{"formula": "PtPb2I6", "sg": "P-1", "xc": "r²SCAN+rVV10", "ρ [g/cc]": 6.57, "formation energy with respect to competing phases [meV per atom]": 24, "cohesive energy [eV/atom]": 2.86}
{"formula": "Ac3Th", "sg": "P4/mmm", "xc": "DFT-r2SCAN", "ρ [g/cc]": 9.06, "formation energy with respect to competing phases [meV per atom]": 96, "cohesive energy [eV/atom]": 4.05, "DOS at the Fermi level [per eV per atom]": 1.64}
{"formula": "Ag2CsF6", "sg": "I422", "xc": "DFT-r2SCAN", "ρ [g/cc]": 4.78, "formation energy with respect to competing phases [meV per atom]": 39, "cohesive energy [eV/atom]": 2.99, "DOS at the Fermi level [per eV per atom]": 0.19}
{"formula": "GaPd4NiGe2", "sg": "I4/mcm", "case": "no spin", "xc": "DFT-r2SCAN", "ρ [g/cc]": 10.12, "cohesive energy [eV/atom]": 4.38, "DOS at the Fermi level [per eV per atom]": 0.321}
{"formula": "collinsite (Ca2Mg(PO4)2·2H2O)", "xc": "r²SCAN+rVV10", "ρ [g/cc]": 3.01, "formation energy with respect to competing phases [meV per atom]": -12, "cohesive energy [eV/atom]": 5.18, "experiment": "density = 2.955 g/cm³ (collinsite, single crystal, calculated from X-ray cell)"}
{"formula": "WSrBa2O6", "sg": "P2_1/c", "xc": "DFT-r2SCAN", "ρ [g/cc]": 6.73, "formation energy with respect to competing phases [meV per atom]": -37, "cohesive energy [eV/atom]": 6.08}
{"formula": "CaCu2Si2", "sg": "I4/mmm", "xc": "DFT-PBEsol", "ρ [g/cc]": 4.697, "⟨d_NN⟩ [Å]": 2.510, "a-axis length [Å]": 4.014, "lattice parameter c [Å]": 9.799, "average distance from the Ca site to its 16 nearest neighbors [Å]": 3.121, "experiment": "a = 4.04, c = 10 Å"}
{"formula": "YLuLa2O6", "sg": "P2_1/c", "xc": "DFT-PBE", "ρ [g/cc]": 6.96, "formation energy with respect to competing phases [meV per atom]": 25, "cohesive energy [eV/atom]": 7.02}